Calculated properties

FeSO$_{4}$·4H$_{2}$O (space group P2$_{1}$/c, #14) / r2SCAN+U+rVV10 / net magnetic moment μ: 0.00 μ_B/atom
rock-salt titanium(III) nitride / r2SCAN+rVV10 / c$_{33}$: 638 GPa / c$_{44}$: 180 GPa / c$_{66}$: 180 GPa [experiment: C44 163 GPa (cubic)]
In2Se3 (space group P-3m1), electrons / r2SCAN+SOC (remark: The undoped crystal's own electrons and holes change the coefficient by 10 μV/K or more up to 10¹⁸ per cm³ at 300 K, up to 10¹⁹ at 600 K and up to 10²⁰ at 900 K, and the second set's often at heavier doping and lower temperature too. Those values hang on the gap, and on giving electrons and holes the same relaxation time. r2SCAN usually makes a gap too narrow. HSE06 gives these bands a gap of 0.60 eV) / thermopower S with 1e+18 carriers/cm³ at 300 K: -406 uV/K / thermopower S with 1e+19 carriers/cm³ at 300 K: -231 uV/K / thermopower S with 1e+20 carriers/cm³ at 300 K: -79 uV/K
As$_{2}$Rb$_{3}$Sc (space group Ibam, #72) / r2SCAN+rVV10 / Pugh ratio (K/G): 1.96 / longitudinal sound velocity: 3.03 km/s / transverse sound velocity: 1.67 km/s / average sound speed v$_{avg}$: 1.86 km/s / Debye temp.: 168 K / minimum lattice thermal conductivity: 0.32 W/m-K
GaNb (space group Cmcm, #63), (010) in-plane biaxial strain of -1.5%, no out-of-plane cell relaxation / HSEsol / mean Fermi velocity ⟨v$_{F}$⟩: 5.099 10⁵ m/s / energy difference ΔE with respect to the unstrained lattice: 10.11 meV atom⁻¹ / mean in-plane normal stress in the tension-positive convention: -7.016 GPa
Fe$_{3}$O$_{15}$Rh$_{7}$ (space group P6$_{3}$/mcm, #193) / r2SCAN+U / formation energy per atom: -1.08 eV atom⁻¹
FeKO$_{8}$Pd$_{3}$ (space group Cm, #8) / r2SCAN meta-GGA / electron effective mass m*: 4.80 m0
Cu$_{3}$F$_{12}$NpRb$_{2}$ (space group C2, #5) / r2SCAN+rVV10 / electron effective mass for density of states calculations: 7.8 m0 / effective density of states in the conduction band at 300 K: 5.5e+20 cm^-3 / separation between the lowest conduction band and the next one of the same spin: 0.18 eV / density-of-states mass m$_{d}$* for holes: 20 m0 / hole effective density of states (Nv) at 300 K: 2.3e+21 cm^-3 / spacing between the uppermost valence band and the next one of like spin: 0.11 eV
TiAlO₃ (space group No. 2), substitutionally disordered alloy / HSE06 hybrid DFT / calculated band gap: 1.21 eV
high-temperature hexagonal barium aluminum oxide, uniaxial strain ε = +1.5% along [0001] / rigid-ion Morse (force field) / energy difference ΔE with respect to the unstrained lattice: 1.733 meV atom⁻¹ / uniaxial tensile stress (negative in compression): 2.518 GPa
gallium sesquiselenide (space group Cc, #9), lattice parameters set to Ga$_{2}$S$_{3}$ values / HSE12 / calculated band gap: 2.43 eV [experiment: unstrained Ga2Se3 (β, Cc): band gap 1.98 eV (300 K, electrical)]
RbGdO2 (space group R-3m) / r2SCAN meta-GGA / average on-site harmonic force constant for rubidium: 50 N/m / average on-site harmonic force constant for gadolinium: 210 N/m / average on-site harmonic force constant for oxygen: 113 N/m
CuNb$_{5}$ (space group P4/mmm, #123) / PET-OMat-S (machine-learned potential) / softest optical mode frequency at q = 0 (negative if unstable): 69.14 cm^-1
moskvinite KNa$_{2}$O$_{15}$Si$_{6}$Y, potassium-on-sodium antisite (K$_{\mathrm{Na}}$), growth conditions most conducive to defect formation / r2SCAN with HSE06 band edges / defect formation energy of the 0 charge state for E$_{F}$ at the valence band edge: 0.36 eV
moncheite (platinum ditelluride) / rVV10 / crystallographic density D$_{x}$: 9.377 g/cm³ / ⟨d$_{NN}$⟩: 2.759 Å / a: 4.123 Å / c: 5.415 Å / mean Pt-site bond distance (CN = 6): 2.759 Å [experiment: density 10.16 g/cm³ (moncheite), a = 4.026, c = 5.221 Å (diffraction)]
M'-yttrium orthotantalate (space group P2/c, #13), tin dopant on an yttrium site (Sn$_{\mathrm{Y}}$), on 1 of 4 sublattice sites / DD-RSH-CAM (remark: doubtful: the k-mesh, or the interpolation on it, may be too coarse) / total magnetization of the cell: 0.250 Bohr magnetons / maximum local spin moment: 0.123 Bohr magnetons